First-principles data

At the DFT (PBEsol) level, CdHOBr (#186) shows a lowest optical phonon frequency at Γ (imaginary shown as negative) of 26.49 1/cm, a mean electronic dielectric constant ε<sub>∞</sub> of 4.308, a polarization-averaged long-wavelength refractive index of 2.076 and a birefringence (n<sub>e</sub> − n<sub>o</sub>) of -0.103. According to vdW-DF2, Sr<sub>3</sub>MnO (strontium manganese oxide) (#221) has a lowest optical phonon frequency at Γ (imaginary shown as negative) of 80.17 1/cm. At the hybrid DFT (HSE06) level, NbTaV intermetallic (#74) (+3% shear strain between [100] and [001]) shows a lowest optical phonon frequency at Γ (imaginary shown as negative) of 101.2 1/cm. In experiments on Al0.5Ga0.5N (alloy, P63mc), the electronic permittivity is 4.4 (film, in the basal plane, infrared ellipsometry). At the DFT (r2SCAN) level, AlGaN2 (R3m) (+1.6% biaxial strain in the (0001) plane, other dimensions held) shows a lowest optical phonon frequency at Γ (imaginary shown as negative) of 118.9 1/cm, a mean electronic dielectric constant ε<sub>∞</sub> of 4.900, a polarization-averaged long-wavelength refractive index of 2.214 and a birefringence (n<sub>e</sub> − n<sub>o</sub>) of -0.026. According to DFT (PBEsol), Cu2AlInSe4 (I-4) has a lowest optical phonon frequency at Γ (imaginary shown as negative) of 57.95 1/cm, a lattice thermal conductivity at room temperature, averaged over x, y and z of 5.892 W m⁻¹ K⁻¹, a phonon thermal conductivity κ<sub>ph</sub> in the plane normal to c at room temperature of 5.927 W m⁻¹ K⁻¹, a lattice thermal conductivity κ<sub>L</sub> along c at room temperature of 5.822 W m⁻¹ K⁻¹ and an average κ<sub>L</sub> at room temperature (isotopically pure) of 5.942 W m⁻¹ K⁻¹. At the DFT (PBEsol) level, BaPbTi2O6 (Pmm2) shows a lowest optical phonon frequency at Γ (imaginary shown as negative) of 59.38 1/cm, a lattice thermal conductivity at room temperature, averaged over x, y and z of 3.611 W m⁻¹ K⁻¹ and an average κ<sub>L</sub> at room temperature (isotopically pure) of 3.619 W m⁻¹ K⁻¹. According to DFT (PBEsol), Si3GeSn2 (P3m1) has a lowest optical phonon frequency at Γ (imaginary shown as negative) of 49.07 1/cm. At the DFT (PBEsol) level, CdS (cadmium sulfide) (#160) (+2.25% biaxial strain in the (0001) plane, other dimensions held) shows a lowest optical phonon frequency at Γ (imaginary shown as negative) of 31.57 1/cm. According to DFT (PBEsol), Ba<sub>2</sub>MgCdZn<sub>2</sub>Se<sub>6</sub> (#12) (-1.6% biaxial strain in the (010) plane) has a lowest optical phonon frequency at Γ (imaginary shown as negative) of 39.67 1/cm, a mean electronic dielectric constant ε<sub>∞</sub> of 7.247 and a polarization-averaged long-wavelength refractive index of 2.692. According to DFT (r2SCAN), Mn<sub>2</sub>As (manganese arsenide) (#129) (+3% uniaxial strain along [100]) has a lowest optical phonon frequency at Γ (imaginary shown as negative) of 88.94 1/cm. According to DFT (r2SCAN), γ-TiCu (+1.5% shear strain between [100] and [001]) has a lowest optical phonon frequency at Γ (imaginary shown as negative) of 178.3 1/cm. At the DFT (LDA) level, SiGe (P63mc) (+0.5% biaxial strain in the (10-10) plane) shows a lowest optical phonon frequency at Γ (imaginary shown as negative) of 64.95 1/cm. According to DFT (PBEsol), CaScAg<sub>2</sub>Pb<sub>2</sub> intermetallic (#164) has a lowest optical phonon frequency at Γ (imaginary shown as negative) of 45.66 1/cm. Experimentally, MgSiO3 (Pbca) has an electronic permittivity of 2.66 (along c, 60 K, polarised infrared reflectance). Experimentally, MgSiO3 (clinoenstatite, P21/c) has a refractive index of 1.66 (at 589 nm). Experimentally, MgSiO3 (enstatite, Pbca) has a thermal conductivity of 4.34 W/(m K) (293 K). At the DFT (PBEsol) level, MgSiO<sub>3</sub> (#12) shows a lowest optical phonon frequency at Γ (imaginary shown as negative) of 147.1 1/cm, a mean electronic dielectric constant ε<sub>∞</sub> of 3.003, a lattice thermal conductivity at room temperature, averaged over x, y and z of 24.86 W m⁻¹ K⁻¹, an average κ<sub>L</sub> at room temperature (isotopically pure) of 25.34 W m⁻¹ K⁻¹ and a polarization-averaged long-wavelength refractive index of 1.733. According to hybrid DFT (HSE06), anti-rutile Ti<sub>2</sub>N has a lowest optical phonon frequency at Γ (imaginary shown as negative) of 64.27 1/cm. At the MACE-MPA-0 (machine-learned potential) level, TiRu5Si4 (P4/mmm) shows a lowest optical phonon frequency at Γ (imaginary shown as negative) of 66.85 1/cm. At the DFT (r2SCAN) level, Y3AlGeO8 (Cm) shows a lowest optical phonon frequency at Γ (imaginary shown as negative) of -124.0 1/cm, a mean electronic dielectric constant ε<sub>∞</sub> of 3.743 and a polarization-averaged long-wavelength refractive index of 1.935. At the DFT (PBEsol) level, In<sub>3</sub>AlPAs<sub>3</sub> (#160) (+3% uniaxial strain along [1-100]) shows a lowest optical phonon frequency at Γ (imaginary shown as negative) of 35.55 1/cm. According to DFT (LDA), Ga<sub>6</sub>P<sub>2</sub>As<sub>3</sub>Sb (#115) has a lowest optical phonon frequency at Γ (imaginary shown as negative) of 41.66 1/cm. According to PET-OMat-S+D3(BJ) (machine-learned potential), SbS (#164) has a lowest optical phonon frequency at Γ (imaginary shown as negative) of 20.61 1/cm. At the SevenNet-l3i5 (machine-learned potential) level, LuIrCoIn intermetallic (#216) shows a lowest optical phonon frequency at Γ (imaginary shown as negative) of 68.65 1/cm. According to SOGGA11, NbAs (I41md) (+1.2% biaxial strain in the (100) plane) has a lowest optical phonon frequency at Γ (imaginary shown as negative) of 136.6 1/cm. In the lab, unstrained Ga2O3 (β, C2/m) shows a thermal conductivity of 21 W/(m K). At the DFT (r2SCAN) level, beta-Ga<sub>2</sub>O<sub>3</sub> (#12) (-2% uniaxial strain along [010]) shows a lowest optical phonon frequency at Γ (imaginary shown as negative) of 110.1 1/cm, a lattice thermal conductivity at room temperature, averaged over x, y and z of 20.74 W m⁻¹ K⁻¹ and an average κ<sub>L</sub> at room temperature (isotopically pure) of 20.98 W m⁻¹ K⁻¹. According to PET-OMat-S (machine-learned potential), Mg3HgTe4 (P-43m) (at 8 GPa) has a lowest optical phonon frequency at Γ (imaginary shown as negative) of -32.96 1/cm. According to EAM (force field), CoFe<sub>8</sub>Pd<sub>3</sub> intermetallic (#10) has a lowest optical phonon frequency at Γ (imaginary shown as negative) of 64.39 1/cm. At the PET-OMat-S (machine-learned potential) level, Pt<sub>5</sub>NiPd<sub>4</sub> intermetallic (#123) shows a lowest optical phonon frequency at Γ (imaginary shown as negative) of 33.27 1/cm. At the DFT (r2SCAN) level, monoclinic Y<sub>2</sub>O<sub>3</sub> (#12) (+0.75% uniaxial strain along [100]) shows a lowest optical phonon frequency at Γ (imaginary shown as negative) of 92.45 1/cm. According to PET-OMat-S (machine-learned potential), C<sub>4</sub>SiGe<sub>5</sub> (#8) has a lowest optical phonon frequency at Γ (imaginary shown as negative) of 91.43 1/cm. At the DFT (PBEsol) level, BaScPdCd (R3m) shows a lowest optical phonon frequency at Γ (imaginary shown as negative) of 67.65 1/cm. According to hybrid DFT (HSE06), Hf2FeCu (P4/mmm) has a lowest optical phonon frequency at Γ (imaginary shown as negative) of 89.46 1/cm. According to hybrid DFT (HSE06), A15 V<sub>3</sub>Sb has a lowest optical phonon frequency at Γ (imaginary shown as negative) of -70.74 1/cm. At the DFT (PBEsol) level, BVO<sub>4</sub> (#141) shows a lowest optical phonon frequency at Γ (imaginary shown as negative) of 135.9 1/cm.